r2SCAN+rVV10 run on Pm-3m KMgF3(110) on Fm-3m SrF2(110), fit 2 finished: interfacial work of separation = 0.645 J/m2, shortest interatomic distance across the interface = 2.39 Å, interface dipole barrier = 1.56 eV
r2SCAN+U run on CrGeVO6 (No. 102) finished: average on-site force constant of Cr = 351 N/m, average on-site force constant of Ge = 375 N/m, average on-site force constant of V = 373 N/m, average on-site force constant of O = 250 N/m
PET-MAD-S 1.6 (machine-learned potential) run on Ca2HfZrSb2P2 (P2/m) finished: transverse sound velocity vt of the polycrystalline aggregate = 2.858 km s⁻¹, elastic Debye temperature θD = 324.0 K
r²SCAN run on NaAlO2 (Pna21) finished: upper-bound estimate of the polarization reversal barrier Eb = 83.1 meV per atom, potential-well depth of the polar phase (upper limit) = 83.1 meV per atom, upper bound on the theoretical polarization switching field = 287 MV/cm, nonpolar reference energy per atom above the polar state = 83.1 meV per atom
r²SCAN run on La2Ru3 (No. 64) finished: unscreened Drude plasma energy = 2.78 eV, smallest eigenvalue of the unscreened plasma frequency tensor = 1.05 eV, energy of the lowest plasmon mode = 9.97 eV, solar absorptivity of the opaque material = 39 %, VLT (10 nm film) = 15 %, hyperbolic spectral bandwidth Δ(ħω) = 0.00 eV
GAM run on V2Mo3 (No. 166) finished: mean atomic volume = 15 Å³/atom
r2SCAN+rVV10 run on Ag2GeTe2Se (Cmc21) finished: single-crystal elastic constant C44 = 9.3 GPa, single-crystal elastic constant C55 = 12.7 GPa, single-crystal elastic constant C66 = 12.4 GPa
r²SCAN run on YRhO3 (No. 63) finished: E_above_hull = 30 meV per atom, E_coh = 6.03 eV atom⁻¹, D_calc = 7.14 g/cm^3
PBEsol+DMFT run on YFeB (P4/nmm), at 16 GPa finished: largest paramagnetic-state d-shell local moment at long times = 0.367 μB, maximum short-time (τ = 0) d-shell moment = 1.745 μB, quasiparticle mass renormalization = 1.304
r²SCAN run on TaIr4Al5 (No. 123) finished: L* value = 77, CIE 1976 a* coordinate = 1, CIELAB b* = 8, chroma in the CIE L*a*b* colour space = 8
r2SCAN+D3(BJ)-ATM run on SiC (No. 156), (11-20)-plane biaxial strain: +3% finished: mean atomic volume = 11 Å³/atom; vs observed: unstrained SiC (R3m): volume = 10.35 Å³/atom (diffraction)
r2SCAN+rVV10 run on a-As29Te18Se53 (at.%) (remark: a learned potential made the glass; its conductivities tend to be high) finished: Cahill-Watson-Pohl minimum thermal conductivity at T = 300 K = 0.25 W m⁻¹ K⁻¹, Cahill minimum lattice thermal conductivity κ_min at high temperature = 0.25 W m⁻¹ K⁻¹, speed of sound (longitudinal) = 2.16 km s⁻¹, transverse sound velocity = 1.13 km s⁻¹
HSE06 + spin-orbit coupling run on HfP2O7 (No. 205), electrons in the conduction band finished: S (600 K, doping 1e+18 cm⁻³) = -673 uV/K, S (600 K, doping 1e+19 cm⁻³) = -475 uV/K, S (600 K, doping 1e+20 cm⁻³) = -280 uV/K, S (600 K, doping 1e+21 cm⁻³) = -104 uV/K
r²SCAN run on Pt3Al on amorphous HfO2 (remark: a learned potential made the glass) finished: work function of the separated electrode = 4.90 eV, unrelaxed Wad = 2.02 J/m2
r2SCAN+rVV10 with HSE06 band edges run on hexagonal Co (0001)/BaMg2As2 (10-11) interface (remark: this method failed a lab check: a barrier's change between two metals on one substrate) finished: n-type Schottky barrier height = 0.139 eV, p-type Schottky barrier height = 1.43 eV
HSE run on InGaS2 (No. 160) finished: enthalpy of formation = -0.7 eV atom⁻¹
r2SCAN+rVV10 run on C15H15ClN2O3 (No. 2) finished: distance between the nearest hydrogen and nitrogen atoms = 1.03 Å, distance between the nearest carbon and hydrogen atoms = 1.08 Å, distance between the nearest carbon and oxygen atoms = 1.21 Å, distance between the nearest carbon and nitrogen atoms = 1.34 Å, smallest carbon–carbon separation d_min = 1.38 Å, distance between the nearest carbon and chlorine atoms = 1.73 Å
r2SCAN+rVV10 run on Hg4TeSe2S (No. 121) finished: Poisson coefficient = 0.38, D_calc = 7.90 g/cm^3
r²SCAN run on (100)-oriented Cu4ZnGe2S7 surface (No. 9) finished: E_surf = 0.5 J/m2
GGA-PBEsol run on MoIr2, (001)-oriented film, approximately 11 Å in thickness, {0001}-oriented with respect to the parent hexagonal axes finished: density of states within about 0.2 eV of the Fermi energy = 0.895 states/eV per atom
r2SCAN + spin-orbit coupling run on tetragonal BiOBr (P4/nmm), holes finished: highest power factor normalised by the relaxation time at 300 K = 28 ×10¹⁰ W/(m K² s), highest power factor normalised by the relaxation time at 600 K = 55 ×10¹⁰ W/(m K² s), highest power factor normalised by the relaxation time at 900 K = 71 ×10¹⁰ W/(m K² s)
r2SCAN+rVV10 with HSE06 band edges run on V3Sb (110)/Sb2Se3 (100) interface (remark: this method failed a lab check: a barrier's change between two metals on one substrate) finished: n-type Schottky barrier height = 0.690 eV, p-type Schottky barrier height = 0.651 eV
r²SCAN run on PrAu2Si2 (No. 139) finished: bulk modulus = 121 GPa
r2SCAN+SOC run on Ge2SnS2Te (No. 156) finished: enthalpy of formation = -0.2 eV atom⁻¹